* CsCl-type ScRu: PET-OMAD-S (machine-learned potential) (remark: without LO-TO splitting) highest-frequency Γ mode without LO–TO splitting 215 1/cm
* CuNiAl2 [Fm-3m, no. 225]: PET-OMAD-S (machine-learned potential) (remark: without LO-TO splitting) highest-frequency Γ mode without LO–TO splitting 306 1/cm
* AuAgIn [F-43m, no. 216]: PBEsol (remark: without LO-TO splitting) highest-frequency Γ mode without LO–TO splitting 142 1/cm
* LiF, ε_biax = +0.5% in the (111) plane: PBEsol (remark: without LO-TO splitting) highest-frequency Γ mode without LO–TO splitting 308 1/cm [lab value: unstrained LiF (Fm-3m): highest zone-centre phonon = 305.2 cm⁻¹]
* Rb2Nb2OSe5 [P21, no. 4]: r2SCAN+rVV10 (remark: without LO-TO splitting) highest-frequency Γ mode without LO–TO splitting 602 1/cm
* ZrGa2Al [Fm-3m, no. 225]: SevenNet-l3i5 (machine-learned potential) (remark: without LO-TO splitting) highest-frequency Γ mode without LO–TO splitting 149 1/cm
* CaSn2Sb2 [P-3m1, no. 164]: PBEsol (remark: without LO-TO splitting) highest-frequency Γ mode without LO–TO splitting 121 1/cm
* Ge-II: PBEsol (remark: without LO-TO splitting) highest-frequency Γ mode without LO–TO splitting 174 1/cm [lab value: Ge (Fd-3m): highest zone-centre phonon = 300 cm⁻¹ (at room temperature, by Raman spectroscopy, on intrinsic Ge)]
* Ti2HfCN2 [I4mm, no. 107]: PBEsol (remark: without LO-TO splitting) highest-frequency Γ mode without LO–TO splitting 664 1/cm
* NaAs3 [R-3m, no. 166]: PBEsol (remark: without LO-TO splitting) highest-frequency Γ mode without LO–TO splitting 340 1/cm
* LiSrBr3 [R3c, no. 161]: r²SCAN (remark: without LO-TO splitting) highest-frequency Γ mode without LO–TO splitting 232 1/cm
* rock salt ScN [Fm-3m, no. 225], +2.25% biaxial strain parallel to (001), zero out-of-plane strain: WC (remark: without LO-TO splitting) highest-frequency Γ mode without LO–TO splitting 317 1/cm [lab value: ScN (Fm-3m): highest zone-centre phonon = 340.7 cm⁻¹ (film, spectroscopic ellipsometry)]
* hexagonal close-packed Li, +5.4% shear, axes [11-20] and [1-100]: PET-OMat-S (machine-learned potential) (remark: without LO-TO splitting) highest-frequency Γ mode without LO–TO splitting 320 1/cm
* LiTaF6 [R-3, no. 148]: PBEsol (remark: without LO-TO splitting) highest-frequency Γ mode without LO–TO splitting 702 1/cm
* Ti2CuAl [P4/mmm]: r²SCAN (remark: without LO-TO splitting) highest-frequency Γ mode without LO–TO splitting 320 1/cm
* zircon-type LuVO4: PET-OMAD-S (machine-learned potential) (remark: without LO-TO splitting) highest-frequency Γ mode without LO–TO splitting 853 1/cm [lab value: highest zone-centre phonon = 899 cm⁻¹ (Raman)]
* rock salt CsCl [Fm-3m, no. 225]: PBEsol (remark: without LO-TO splitting) highest-frequency Γ mode without LO–TO splitting 98 1/cm [lab value: CsCl (Pm-3m): highest zone-centre phonon = 101 cm⁻¹ (film, far-infrared transmission)]
* ordered Hg0.5Zn0.5S [R3m, no. 160]: PET-OMAD-S (machine-learned potential) (remark: without LO-TO splitting) highest-frequency Γ mode without LO–TO splitting 323 1/cm
* RbB5C [Pm]: r²SCAN (remark: without LO-TO splitting) highest-frequency Γ mode without LO–TO splitting 1185 1/cm
* MgZnSe2 [P3m1]: LDA (remark: without LO-TO splitting) highest-frequency Γ mode without LO–TO splitting 301 1/cm
* BaLa2S4 [I-42d, no. 122]: r²SCAN (remark: without LO-TO splitting) highest-frequency Γ mode without LO–TO splitting 277 1/cm
* ordered Ta0.5Nb0.5W [Pmmm, no. 47]: PBE (remark: without LO-TO splitting) highest-frequency Γ mode without LO–TO splitting 247 1/cm
* zinc blende ZnS [F-43m, no. 216], pressure: 3 GPa: PBEsol (remark: without LO-TO splitting) highest-frequency Γ mode without LO–TO splitting 297 1/cm [lab value: ZnS (F-43m) at ambient pressure: highest zone-centre phonon = 277 cm⁻¹ (Raman scattering at room temperature)]
* Ti [P6/mmm], at 6 GPa: LDA (remark: without LO-TO splitting) highest-frequency Γ mode without LO–TO splitting 234 1/cm
* CaCN2 [R-3m, no. 166], pressure: 10 GPa: PBEsol (remark: without LO-TO splitting) highest-frequency Γ mode without LO–TO splitting 2133 1/cm [lab value: CaCN2 (R-3m) at ambient pressure: highest zone-centre phonon = 2031 cm⁻¹ (powder, IR absorption)]
* MoSi2C3 [P3m1, no. 156]: PET-MAD-S 1.6 (machine-learned potential) (remark: without LO-TO splitting) highest-frequency Γ mode without LO–TO splitting 845 1/cm
* hexagonal NiSe [P63/mmc, no. 194]: SevenNet-l3i5 (machine-learned potential) (remark: without LO-TO splitting) highest-frequency Γ mode without LO–TO splitting 256 1/cm
* NbVB [P3m1, no. 156]: PET-OMAD-S (machine-learned potential) (remark: without LO-TO splitting) highest-frequency Γ mode without LO–TO splitting 634 1/cm
* K2PdF4 [C2/m, no. 12]: r²SCAN (remark: without LO-TO splitting) highest-frequency Γ mode without LO–TO splitting 512 1/cm
* Na3Ac3Se2S4 [P-3m1, no. 164]: r²SCAN (remark: without LO-TO splitting) highest-frequency Γ mode without LO–TO splitting 255 1/cm
* TiAgAl2 [P4/mmm, no. 123]: PBEsol (remark: without LO-TO splitting) highest-frequency Γ mode without LO–TO splitting 293 1/cm
* cubic perovskite KZnF3: r2SCAN+rVV10 (remark: without LO-TO splitting) highest-frequency Γ mode without LO–TO splitting 441 1/cm [lab value: highest zone-centre phonon = 440 cm⁻¹ (cubic perovskite, highest of three infrared-active f1u modes, infrared absorption)]